compound	symmetry	system	expt.	theory	static dielectric constant
rutile GeO2	#136	+4.5% shear strain between [001] and [110]	unstrained GeO2 (P42/mnm): static permittivity 14.5 (single crystal, in the basal plane, infrared reflectance)	r2SCAN	13